First-principles data

Calculations on RuAg2TlCl8 in P2/m with r2SCAN+rVV10 yield a calculated smallest valence-to-conduction band separation at the same k-point of 0.25 eV and a bandgap calculated with spin–orbit coupling (SOC) of 0.23 eV.

With HSE, we obtain for Ra2CuMn(P2O7)2 in P1 a calculated smallest valence-to-conduction band separation at the same k-point of 2.62 eV and a bandgap calculated with spin–orbit coupling (SOC) of 2.60 eV.

With HSE, we obtain for CaMn<sub>2</sub>O<sub>4</sub> in Pnma, no. 62 a calculated smallest valence-to-conduction band separation at the same k-point of 1.64 eV.

Calculations on CsSbS<sub>2</sub> in P2<sub>1</sub>/c, no. 14 with HSE yield a calculated smallest valence-to-conduction band separation at the same k-point of 2.79 eV, a bandgap calculated with spin–orbit coupling (SOC) of 2.60 eV and a calculated E<sub>g</sub>^dir (with SOC) of 2.76 eV.

With HSE, we obtain for NH4BH4 in Pma2 a calculated smallest valence-to-conduction band separation at the same k-point of 6.96 eV and a bandgap calculated with spin–orbit coupling (SOC) of 6.96 eV.

Calculations on MgHg<sub>2</sub>ZnSe<sub>4</sub> in I-42m, no. 121 with r²SCAN yield a calculated smallest valence-to-conduction band separation at the same k-point of 0.72 eV.

With r2SCANh, we obtain for Ca<sub>3</sub>Ga<sub>3</sub>SbSi<sub>2</sub>O<sub>14</sub> in P321, no. 150 a calculated smallest valence-to-conduction band separation at the same k-point of 5.53 eV, a D<sub>calc</sub> of 4.31 g/cc and a formation energy ΔE<sub>cp</sub> relative to the most competing phases of -9 meV per atom.

Calculations on MgInVCl6 in C2 with HSE yield a calculated smallest valence-to-conduction band separation at the same k-point of 1.72 eV.

Calculations on CrS<sub>2</sub> in R3m, no. 160 with HSE yield a calculated smallest valence-to-conduction band separation at the same k-point of 1.13 eV.

Calculations on Mn<sub>3</sub>FeS<sub>4</sub> in P-43m, no. 215 with HSE yield a calculated smallest valence-to-conduction band separation at the same k-point of 2.48 eV.

With HSE, we obtain for Rb<sub>3</sub>VBr<sub>6</sub> in P2<sub>1</sub>/c, no. 14 a calculated smallest valence-to-conduction band separation at the same k-point of 2.89 eV.

With HSE, we obtain for SrZnF4 in P21/c a calculated smallest valence-to-conduction band separation at the same k-point of 7.27 eV and a bandgap calculated with spin–orbit coupling (SOC) of 7.14 eV.

With HSE, we obtain for Tl<sub>3</sub>NbSe<sub>4</sub> in I-43m, no. 217 a calculated smallest valence-to-conduction band separation at the same k-point of 2.61 eV and a bandgap calculated with spin–orbit coupling (SOC) of 2.25 eV.

With r²SCAN, we obtain for KCaCuF<sub>6</sub> in Imma, no. 74 a calculated smallest valence-to-conduction band separation at the same k-point of 1.39 eV.

Calculations on CsCl-type SrO with r2SCANh yield a calculated smallest valence-to-conduction band separation at the same k-point of 4.19 eV, a D<sub>calc</sub> of 5.80 g/cc and a formation energy ΔE<sub>cp</sub> relative to the most competing phases of 381 meV per atom. Measurements on SrO (cubic, Fm-3m) find a density of 5.1 g/cm³ (298 K). Measurements on SrO (phase not stated) find a smallest direct gap of 5.79 eV (2 K, at X).

With HSE, we obtain for CaZnOS in P6<sub>3</sub>mc, no. 186 a calculated smallest valence-to-conduction band separation at the same k-point of 4.04 eV and a bandgap calculated with spin–orbit coupling (SOC) of 4.02 eV. In the lab, it shows a band gap of 4.27 eV (powder, diffuse reflectance).

With HSE, we obtain for SmPaGe2O8 in I-4m2 (remark: 4f levels left out) a calculated smallest valence-to-conduction band separation at the same k-point of 4.92 eV, a bandgap calculated with spin–orbit coupling (SOC) of 4.49 eV and a calculated E<sub>g</sub>^dir (with SOC) of 4.53 eV.

Calculations on Bi<sub>2</sub>NiO<sub>6</sub> in P4<sub>2</sub>/mnm, no. 136 with GW (G₀W₀@HSE06) yield a calculated smallest valence-to-conduction band separation at the same k-point of 0.70 eV, a QP renormalization factor Z<sub>VBM</sub> of 0.71 and a CBM quasiparticle weight Z of 0.76.

With HSE, we obtain for LaVO<sub>4</sub> in I4<sub>1</sub>/a, no. 88 a calculated smallest valence-to-conduction band separation at the same k-point of 4.80 eV.

With HSE, we obtain for Y2SeS2 in Immm a calculated smallest valence-to-conduction band separation at the same k-point of 3.11 eV and a bandgap calculated with spin–orbit coupling (SOC) of 2.67 eV.

With r2SCANh, we obtain for CuAl<sub>2</sub>O<sub>4</sub> spinel a calculated smallest valence-to-conduction band separation at the same k-point of 1.91 eV.

With HSE, we obtain for Mg<sub>3</sub>SnBr<sub>8</sub> in R-3m, no. 166 a calculated smallest valence-to-conduction band separation at the same k-point of 3.90 eV, a bandgap calculated with spin–orbit coupling (SOC) of 3.46 eV and a calculated E<sub>g</sub>^dir (with SOC) of 3.84 eV.

With HSE, we obtain for EuMn<sub>2</sub>As<sub>2</sub> in P-3m1, no. 164 a calculated smallest valence-to-conduction band separation at the same k-point of 1.34 eV.

With r2SCANh, we obtain for orthorhombic Ca<sub>2</sub>Ge a calculated smallest valence-to-conduction band separation at the same k-point of 0.97 eV.

With HSE, we obtain for LiWCl<sub>6</sub> in P1, no. 1 a calculated smallest valence-to-conduction band separation at the same k-point of 1.24 eV.

Calculations on P<sub>2</sub>O<sub>3</sub> in P-1, no. 2 with HSE06+D3 yield a calculated smallest valence-to-conduction band separation at the same k-point of 1.79 eV and a D<sub>calc</sub> of 2.69 g/cc. When P2O3 (monoclinic, P21/m) is measured, the density is 2.13 g/cm³.

With r2SCAN+rVV10, we obtain for Rb2PbUS4 in P2/m a calculated smallest valence-to-conduction band separation at the same k-point of 0.96 eV.

With HSE, we obtain for Ba<sub>3</sub>BN<sub>3</sub> in P6<sub>3</sub>/m, no. 176 a calculated smallest valence-to-conduction band separation at the same k-point of 0.84 eV and a bandgap calculated with spin–orbit coupling (SOC) of 0.78 eV.

Calculations on NdPmO<sub>2</sub>Se in P3m1, no. 156 with r²SCAN (remark: 4f levels left out) yield a calculated smallest valence-to-conduction band separation at the same k-point of 3.08 eV.

With HSE, we obtain for Li<sub>2</sub>B<sub>2</sub>Se<sub>5</sub> in C2/c, no. 15 a calculated smallest valence-to-conduction band separation at the same k-point of 2.71 eV.

With HSE, we obtain for RbReO<sub>3</sub>S in P2<sub>1</sub>/c, no. 14 a calculated smallest valence-to-conduction band separation at the same k-point of 3.87 eV, a bandgap calculated with spin–orbit coupling (SOC) of 3.83 eV and a calculated E<sub>g</sub>^dir (with SOC) of 3.83 eV.

With HSE, we obtain for PbIn<sub>2</sub>ThTe<sub>4</sub> in P2/m, no. 10 a calculated smallest valence-to-conduction band separation at the same k-point of 0.66 eV, a bandgap calculated with spin–orbit coupling (SOC) of 0.43 eV and a calculated E<sub>g</sub>^dir (with SOC) of 0.63 eV.